Computed values

| crystal | space group | system | theory | result | measured |
|---|---|---|---|---|---|
| monoclinic ZnAs2 | - | - | vdW-DF3-opt2 | a-axis length 9.297 Å; lattice constant b 7.716 Å; lattice parameter c 8.062 Å; unit-cell angle β 102.53 deg | a = 9.287, b = 7.691, c = 8.01 Å (X-ray diffraction, on the paper's own axes) |
| L12 Pd3Sn | Pm-3m, no. 221 | (111) plane strained biaxially by -0.75% | DFT (r2SCAN) | a-axis length 3.990 Å; mass density 11.45 g/cm³; mean NN distance 2.808 Å; minimum distance from Sn to its nearest neighbors 2.808 Å; longest Sn bond length in the first coordination shell 2.835 Å; lattice strain Δd/d0 of the (111) planes 0.681 % | unstrained Pd3Sn (Pm-3m): a = 3.975 Å |